Formula, Symmetry, Case, Functional, Remark, Result, experimental value
Ba2YPaO6, Fm-3m, -, r²SCAN with spin-orbit coupling, -, valence-band-edge spin splitting calculated with r²SCAN 0.000 meV; Rashba spin-orbit coupling strength at the top of the valence band in r2SCAN 0.00 eV Å; r²SCAN spin-splitting energy ΔE at the CBM 0.000 meV; Rashba coupling strength α_R at the bottom of the conduction band in r2SCAN 0.00 eV Å; valley splitting energy at the top of the valence band with the r2SCAN meta-GGA 0.000 meV, -
NiTiO3, R3c, -, r²SCAN+rVV10, -, magnetic moment per atom 0.00 μ_B/atom, "NiTiO3 (R-3): saturation moment per atom = 0.446 μB (in a saturating field, 1.5 K, pulsed-field magnetisation)"
fergusonite YNbO4, -, -, PET-OMAD-S (machine-learned potential), -, average volume per atom 12.1 A^3/atom, volume = 12.22 Å³/atom (diffraction)
Ba2ZrSnO6, Fm-3m, -, G0W0@r²SCAN, -, calculated G₀W₀ quasiparticle gap to which the spectrum is aligned 6.39 eV; quasi-particle gap from single-shot GW 6.39 eV, "BaZr0.5Sn0.5O3 (alloy, Pm-3m): band gap = 4.2 eV (UV-vis diffuse reflectance at room temperature)"
Ra2LaNbO6, C2/m, -, hybrid DFT (HSE06), -, magnetic moment per atom 0.00 μ_B/atom, -
KMgPO4, I-4, -, DFT (r2SCAN), -, calculated band gap 5.53 eV, -
TlLuMo2O8, P-3m1, -, hybrid DFT (HSE06), -, calculated minimum direct energy gap 5.08 eV, -
ThSiO4, I41/amd, "(110) facet, 12.6 Å thick film", SevenNet-0 (machine-learned potential), -, surface formation energy 1.11 J m-2, -
Mo3Cu, Pm-3m, -, DFT (PBE), -, density of electronic states g(E) within roughly 0.2 eV on either side of the Fermi level 0.592 states/eV per atom; mean magnitude of the group velocity on the Fermi surface 6.160 10⁵ m/s, -
Cs2PdI4Cl2, I4/mmm, -, hybrid DFT (HSE06), -, calculated band gap 0.47 eV, -
WGeSi, Ibam, -, DFT (PBEsol), -, unit cell dimension a 8.007 angstrom; unit-cell edge length b 9.231 angstrom; lattice parameter c 4.602 angstrom; crystal density 11.11 g/cc; average nearest-neighbor distance ⟨d_NN⟩ 2.615 angstrom; shortest interatomic distance 2.614 angstrom, -
K3Ag2Te6, I4/mmm, -, r²SCAN+rVV10, -, ΔE_f -0.60 eV per atom, -
ZnCSe3, R-3c, -, mBJ, -, m_e* 0.38 mₑ, -
zinc-blende ZnS, F-43m, -, GW (G0W0@PBE), -, calculated band gap 3.36 eV, "band gap = 3.6 eV (β, 0 K)"
RbAc2GaSb2O10, P4/mmm, -, hybrid DFT (HSE06), -, calculated band gap 2.62 eV, -
K2(BF4)(HF2), R3m, -, the Bethe-Salpeter equation for an X-ray absorption spectrum (on r²SCAN's bands), -, BSE absorption cross-section at the first B K-edge peak 21.966 Mb, -
Nb3Co2B6, C2/m, -, "a learned potential, quasi-harmonic to first order, on a structure that the potential relaxed and DFT didn't", -, orientationally averaged coefficient of linear thermal expansion α at 300 K from a machine-learned interatomic potential 5.6 ppm/K; linear thermal expansivity α averaged over 300–1000 K with a machine-learned force field 7.1 ppm/K; MLIP-predicted mode-averaged Gruneisen parameter at T = 300 K 1.55; thermal pressure coefficient at 300 K from a machine-learning potential 4.69 MPa/K, -
ThNi2H4, P6/mmm, -, DFT (r2SCAN), the magnetic order is undecided, maximum local magnetic moment 0.28 μB; saturation magnetization 0.12 T; Fermi-level spin polarization magnitude 44 %; E(lowest non-FM order) − E(FM) 0.0 meV per magnetic atom, -
V3SeBr7, Cm, -, r²SCAN+U+rVV10, -, ΔE_f -0.98 eV per atom, -
CuAl2PN4, Pnma, -, DFT (r2SCAN), -, calculated band gap 2.40 eV, -
WS2, P63/mmc, "As substituting for S, 1 in 16", PBE+D3(BJ), -, calculated widest gap in the density of states around E_F 0.655 eV; calculated energy separation between the highest filled and lowest empty states 0.000 eV, "WS2 (P63/mmc): band gap = 1.3 eV (single crystal, p-type)"
AgHgGaSe3, Cc, -, hybrid DFT (HSE06), -, calculated band gap 0.97 eV, -
ZnSiN2, R3m, -, vdW-DF, without LO-TO splitting, ω_max(Γ) 968 1/cm, -
"ZnO grown in a hydrogen ambient (10^−0.5 bar, 1000 °C, anion share 0.9) with Na at a doping level of 10^18.3 cm⁻³ and given a post-growth anneal at 800 °C", -, -, VASP (PBEsol with hybrid band edges), "hydrogen from H2 or its compound with the anion, whichever gives it the lower chemical potential", acceptor ionisation energy 0.579 eV, -